Computed values

compound, space group, system, theory, remark, result, expt.
Co₅CrAs, No. 123, -, r2SCAN meta-GGA, -, net moment 0.00 μB/atom, -
CoNi12Ga3, P4/mmm, -, r2SCAN meta-GGA, -, net moment 0.46 μB/atom, -
tetragonal V₈N(110)/hexagonal K₃Sb(10-11) interface, -, -, r²SCAN+rVV10, -, shortest distance across 2.75 Å; interface dipole 2.52 eV, -
Heusler Ru₂TiSi, -, "ε = +1% along [110], all other strain components zero", HSE06 hybrid DFT, -, theoretical band gap 0.73 eV, unstrained Ru2TiSi (Fm-3m): band gap = 0.24 eV (polycrystal)
AlGaAg₂O₄, No. 82, -, r2SCAN meta-GGA, -, largest longitudinal e 0.39 C/m²; largest longitudinal d 10.5 pC/N; largest shear d 25.0 pC/N; size of hydrostatic d 0.0 pC/N; largest longitudinal g 106 mV m/N; largest thickness coupling k2 1.0 %, -
MoPd7, I4/mmm, -, r2SCAN meta-GGA, -, resistivity times mean free path along worst axis 14.2 ×10⁻¹⁶ Ω m², -
Cu₆PtPd₅, No. 12, -, r2SCAN meta-GGA, -, unscreened plasma energy of free electrons 6.27 eV; least unscreened plasma energy over polarisations 5.45 eV; plasmonic quality −ε1/ε2 at 633 nm 0.64; sunlight absorbed by an opaque piece 30 %; daylight through a 10 nm film 26 %; width of hyperbolic range 0.00 eV, -
Rb₃VO₈C, No. 8, -, r2SCAN meta-GGA, signs depend on the cell's orientation, Pockels coefficient (r51) -3.05 pm/V; Pockels coefficient (r13) -2.14 pm/V; Pockels coefficient (r11) -1.89 pm/V; Pockels coefficient (r33) -1.88 pm/V; Pockels coefficient (r31) -1.83 pm/V; Pockels coefficient (r42) -1.56 pm/V, -
In2MoO4(TeO3)2, P21/c, "Mo on Te's site, site 4e at 0.39 0.23 0.76", r²SCAN+rVV10 with HSE06 band edges, -, zero phonon line (hole capture at charge +1) 2.18 eV; relaxation energy (hole capture at charge +1) 1.07 eV; mean phonon energy (hole capture at charge +1) 61 meV; classical barrier to nonradiative capture (hole capture at charge +1) 0.29 eV; emission peak if radiative (hole capture at charge +1) 1.11 eV; emission width at 300 K (hole capture at charge +1) 0.66 eV, -
NpAgTl₂Br₈, No. 10, -, r²SCAN+U, -, "electrons per atom (filled shells, Tl 6s) 1.9; band centre from the Fermi level (filled shells, Tl 6s) -3.71 eV; electrons per atom (filled shells, Tl 6p) 0.9; electrons per atom (filled shells, Ag 4d) 9.7; band centre from the Fermi level (filled shells, Ag 4d) -2.90 eV; electrons per atom (filled shells, Np 6d) 2.2", -
a-O₆₆.₆₇Te₃₃.₃₃, -, "vacant oxygen site (Vac_O), mean across sites", HSE06 hybrid DFT, this method failed its lab check; a learned potential made the glass, transition level above valence band (-1/-2) 2.10 eV; transition level below conduction band (-1/-2) 1.82 eV; transition level above valence band (+2/0) 2.02 eV; transition level below conduction band (+2/0) 1.90 eV; transition level above valence band (0/-2) 2.55 eV; transition level below conduction band (0/-2) 1.37 eV, -
CaAg5Sn2, Immm, -, r2SCAN meta-GGA, -, unscreened plasma energy of free electrons 5.28 eV; least unscreened plasma energy over polarisations 5.10 eV; lowest plasmon 9.37 eV; plasmonic quality −ε1/ε2 at 633 nm 0.57; sunlight absorbed by an opaque piece 35 %; daylight through a 10 nm film 35 %, -
Au₆Pd₂Zr, No. 12, -, r2SCAN meta-GGA, -, interband ε2 (0.5 eV) 70; interband ε2 (0.75 eV) 43; interband ε2 (1 eV) 33; interband ε2 (1.25 eV) 27; interband ε2 (1.5 eV) 26; interband ε2 (2 eV) 21, -
BiIrTe, No. 29, -, DFT (PBEsol), -, bulk modulus 125 GPa, -
RhBa₂TeO₆, No. 166, -, r²SCAN + SOC, -, valence spin splitting 0.00 meV; valence spin splitting coefficient α 0.00 eV Å; conduction spin splitting 0.00 meV; conduction spin splitting coefficient α 0.00 eV Å, -
AlZnAsS, No. 160, vacant arsenic site (Vac_As), DD-RSH-CAM, further charges may be stable, transition level above valence band (+3/+1) 0.52 eV; transition level below conduction band (+3/+1) 2.12 eV; transition level above valence band (+1/-1) 1.46 eV; transition level below conduction band (+1/-1) 1.18 eV, -
GaNi, No. 63, constrained to the NbGa lattice, mBEEF, -, density of states within about 0.2 eV of the Fermi level 0.722 states/eV per atom; mean Fermi velocity 5.001 10⁵ m/s, -
CaCu5-type GdFe5, P6/mmm, -, r2SCAN meta-GGA, -, net moment 0.85 μB/atom, saturation moment per atom = 0.833 μB (hexagonal)
hexagonal La(0001)/orthorhombic BaPdS₂(110) interface, -, -, r²SCAN+rVV10, this method failed a lab check: work of separation, work of separation 3.12 J/m², -
AuSn₃Ag₁₂, No. 42, -, AM05, "doubtful: the average over energy may be far from the value at the Fermi level itself, and can even change the other way", density of states within about 0.4 eV of the Fermi level 0.291 states/eV per atom, -
BeS (beryllium monosulfide), No. 160, "vacant beryllium site (Vac_Be), on the 3a site, fractional coordinates 0, 0, 0.68", r²SCAN with HSE06 band edges, further charges may be stable, emission width at 300 K (electron capture at charge -1) 0.43 eV, -
tetragonal chalcocite (dicopper sulfide), -, -, r2SCAN meta-GGA, -, density 6.07 g/cm³; energy above competing phases 24 meV/atom; cohesive energy 3.77 eV/atom, "density = 5.93 g/cm³ (tetragonal, quenched high-pressure form, specific gravity); Cu2S (phase not stated): cohesive energy = 3.55 eV per atom (heats of formation)"
Al₂Ru₃Si₃, No. 2, "titanium incorporated on the aluminum sublattice (Ti_Al), Wyckoff 2i, x = 0.42, y = 0.67, z = 0.06, growth conditions giving the defect its lowest formation energy", r²SCAN with HSE06 band edges, further charges may be stable, formation energy with Fermi level in mid gap 1.20 eV, -
B2 ScRh, Pm-3m, -, r2SCAN meta-GGA, -, phonon energy below which half of the resistivity at 77 K lies 15 meV, -
CoLa₄N, No. 12, -, r²SCAN+rVV10, -, site moments (Co) 0.04 μB, -
NpTlLiS₃, No. 63, -, r2SCAN meta-GGA, -, cohesive energy 4.27 eV/atom; density 6.14 g/cm³; formation energy with spin-orbit coupling -1.407 eV/atom, -
hexagonal GeO2, -, Tb substituting for Ge, r²SCAN with HSE06 band edges, further charges may be stable, unpaired electrons outside 4f shells (charge +3) 0.00; unpaired electrons outside 4f shells (charge +2) 1; unpaired electrons outside 4f shells (charge 0) 1; unpaired electrons outside 4f shells (charge -1) 0.00, -
NbAuPd, Cmme, -, HISS, -, theoretical band gap 0.00 eV, -
Ga₄Cu₃La₂Ge, No. 115, -, r2SCAN meta-GGA, -, "electrons per atom (filled shells, Ga 4s) 1.2; band centre from the Fermi level (filled shells, Ga 4s) -6.39 eV; electrons per atom (filled shells, Ga 4p) 2.3; band centre from the Fermi level (filled shells, Ga 4p) -2.81 eV; electrons per atom (filled shells, Ge 4s) 1.3; band centre from the Fermi level (filled shells, Ge 4s) -8.95 eV", -
BaNdCuTe3, Cmcm, (011) surface, r2SCAN meta-GGA, -, surface energy 0.36 J/m2, -
MoHgBa₂O₆, No. 87, -, HSE06 hybrid DFT, doubtful: two programs disagree under PBEsol, theoretical band gap 2.97 eV, -
Cs3UNp2Se6, C2/m, -, r²SCAN+rVV10 shifted to the HSE06 gap, -, theoretical onset above band gap 0.01 eV; onset of direct absorption at 10 per μm 1.44 eV; direct absorption at 589 nm 11 per μm; efficiency of an ideal solar cell 0.5 μm thick by direct absorption 31.1 %, -